Simulation summary

YbHfTa3Ge4 (P21) by r2SCAN -> calculated density 12.36 g cm⁻³, formation energy with respect to competing phases -13 meV/atom, cohesive energy E_c 5.92 eV per atom, N(E_F) 0.49 per eV per atom
CaTaN2 (R-3m) by r2SCAN -> lowest principal plasma energy 3.94 eV, flat-surface absorptance averaged over the solar spectrum 50 %, luminous transmittance in daylight (200 nm film) 1 %, intermediate principal plasma energy normalized to the largest 1
PbFCl-type lanthanum oxide iodide by PBEsol (remark: doubtful: it relaxed to a cell whose proportions differ from the given one's by over 8%) -> C33 16.90 GPa, C44 11.17 GPa, ν_VRH 0.201
Fe7CdN2 (P4/mmm) by r2SCAN -> formation enthalpy 0.0 eV per atom
KCo2S2 (I4/mmm), double counting: fixed, kelvin: 600 by PBEsol+DMFT at 600 K with a fixed double counting, paramagnetic -> E_g (DMFT, paramagnetic) 0.0 eV, DMFT mass enhancement 1/Z 3.1, linear specific-heat coefficient γ (DMFT, per f.u.) 76.7 mJ/(mol K²), largest persistent on-site moment along one axis in the paramagnetic DMFT solution 1.4 Bohr magnetons, maximum instantaneous local moment along a single axis (DMFT) 1.85 Bohr magnetons
InSbTe3, two-dimensional crystal, two stacked monolayers, same orientation, tellurium above deeper-lying tellurium by PBE+D3(BJ) (remark: doubtful) -> workfunction 4.5 eV
Am2O2(CN2) (P-3m1) by r2SCAN -> elongation of the Wulff shape 1.45, equilibrium morphology flatness 1, surface area fraction of the dominant form on the equilibrium crystal shape 93 %, Wulff-shape surface energy Σγ_hkl A_hkl/ΣA_hkl 0.66 J/m^2, formation energy of a 5 nm nanoparticle -1.851 eV per atom, Wulff shape sphericity Ψ 0.81
NaPb (R-3m) by r2SCAN+rVV10 -> formation enthalpy -0.2 eV per atom; vs experiment: NaPb (I41/acd): formation enthalpy = -11 kcal/mol (298 K)
Sc3HgN (Pm-3m) by PBE -> cell volume per atom 18 Å³ per atom
SrWSe4 (I41/a) by PBEsol -> theoretical energy gap 0.6 eV
CsCl-type MgPd (Pm-3m) by LDA -> density of electronic states g(E) within roughly 0.2 eV on either side of the Fermi level 0.423 states/eV per atom
NiGaSb (F-43m) by r2SCAN -> cell volume per atom 18 Å³ per atom
AlCu (P-6m2) by PBEsol -> cell volume per atom 13 Å³ per atom; vs experiment: AlCu (C2/m): volume = 14.03 Å³/atom (diffraction)
BaCaAs (I4/mmm) by r2SCAN+rVV10 -> calculated density 4.36 g cm⁻³, formation energy with respect to competing phases 2 meV/atom, cohesive energy E_c 3.68 eV per atom, N(E_F) 0.23 per eV per atom
Cs2MgBeCl6 (Fm-3m) by HSE06 -> theoretical energy gap 4.5 eV
delta′-niobium(III) nitride by PBEsol -> wavenumber of the lowest-lying optical phonon at the Brillouin zone centre (negative if imaginary) 176.0 cm-1, phonon-limited basal-plane resistivity at 300 K 15.83 μΩ-cm, ρ_c (phonon-limited, 300 K) 12.93 μΩ-cm, dimensionless electron–phonon coupling λ_el-ph 0.187, average distance an electron travels between collisions at 300 K 15.46 nm; vs experiment: NbN (fcc, Fm-3m): resistivity = 78 μΩ cm; NbN (phase not stated): resistivity = 78 μΩ cm, electron–phonon coupling constant = 0.95 (femtosecond pump-probe reflectivity)
tantalum monophosphide (P-6m2) by PBE -> cell volume per atom 16 Å³ per atom
Cs2LiInBi2 (Ibam) by r2SCAN+rVV10 -> formation enthalpy -0.6 eV per atom
EuBeSiO4 (P63) by r2SCAN (remark: the magnetic order is undecided) -> magnetic moment 1.0 μB per atom
ordered ZnS0.5Te0.5 (R3m), biaxial ε_∥ = +2.25%, (0001) plane by Stillinger-Weber (force field) -> strain energy per atom 13.95 meV/atom, mean biaxial stress (tension positive) 3.831 GPa
TiMn2Pt (F-43m) by r2SCAN -> magnetic moment 0.0 μB per atom
Mn3Ni3AsP2 (P-6), Cu at the Ni position, site fraction 1/9 by PBE (remark: not the ground state) -> substitutional energy 1.1 eV
CaLaAsTe (P3m1) by PBE -> cell volume per atom 32 Å³ per atom
CaPt3As (I4mm) by isotropic Eliashberg theory in r2SCAN -> isotropic Eliashberg T_c 0.8 K
ScMgB (Cmcm) by r2SCAN -> rigidity modulus 45 GPa, modulus of elasticity 109 GPa
ordered Ga0.5Al0.5N (Pmn21) by DD-r2SCANH with spin-orbit coupling -> lowest direct band-to-band transition energy minus band gap in DD-r2SCANH 0.06 eV
tetragonal bismuth(III) oxychloride by r2SCAN+rVV10 -> maximum phonon frequency ω_max at the Gamma point (no NAC) 487 cm-1, phonon frequency ω of the strongest Raman-active mode with 120 < ω < 400 cm⁻¹ 149 cm-1, absolute Raman efficiency of the dominant line in the 120–400 cm⁻¹ window 786.4 10⁻⁹ per cm and steradian, Raman efficiency summed over all non-longitudinal modes between 120 and 400 cm⁻¹ 1181.7 10⁻⁹ per cm and steradian, Raman area ratio A_peak/A_total (strongest peak within 120–400 cm⁻¹ over full spectrum) 52 %
RaAuAs (P-6m2), (11-20) surface by r2SCAN+rVV10 -> workfunction 3.1 eV
Cs2CoAuF6 (I4/mmm) by r2SCAN+U -> calculated density 5.78 g cm⁻³, formation energy with respect to competing phases 98 meV/atom
KCuO (I4/mmm) by HSE06 -> theoretical energy gap 2.9 eV
K2Be2O3 (R-3m) by HSE06 -> theoretical smallest direct gap 3.84 eV
NiHf2Te2 (I4/mmm) by r2SCAN+rVV10 -> calculated density 9.93 g cm⁻³, formation energy with respect to competing phases 251 meV/atom, cohesive energy E_c 5.20 eV per atom, N(E_F) 0.55 per eV per atom